[r2SCAN] Cd₂GeP₄ (Pnma, no. 62): computed bandgap = 0.86 eV
[r2SCAN] Zr₂InN (Cmcm, no. 63): computed bandgap = 0.00 eV
[r2SCAN] Mg₁₄CoNi (Amm2, no. 38): computed bandgap = 0.00 eV
[r2SCAN+U] PuOCl (P4/nmm): computed bandgap = 0.98 eV
[HSE06] CaTa3ON5 (P31): computed bandgap = 3.12 eV
[r2SCAN+rVV10] SrNiGaGe₂ (I4mm, no. 107): computed bandgap = 0.00 eV
[r2SCAN] Na3Zn2RuO6 (C2/m): computed bandgap = 1.26 eV
[HSE06] HfZr2Co3Zn3In3 (Imm2), +1% biaxial strain in the (001) plane (remark: doubtful: the gap is so narrow that the bands may be crossed or inverted): computed bandgap = 0.12 eV
[G0W0 with spin-orbit coupling] Sc₄TeS₅ (C2/m, no. 12): computed bandgap = 1.55 eV
[GW (G₀W₀@r2SCAN)] ilmenite-type zinc metatitanate (R3̄, no. 148): computed bandgap = 5.06 eV [lab value: band gap 3.06 eV]
[PBEsol] Ru₂CoNiAl₄ (I4̄m2, no. 119): computed bandgap = 0.00 eV
[HSE06@PBE] magnesium metagermanate (P4mm, no. 99): computed bandgap = 3.34 eV [lab value: MgGeO3 (Pbca): optical gap 5.68 eV (polycrystal, 295 K, diffuse reflectance)]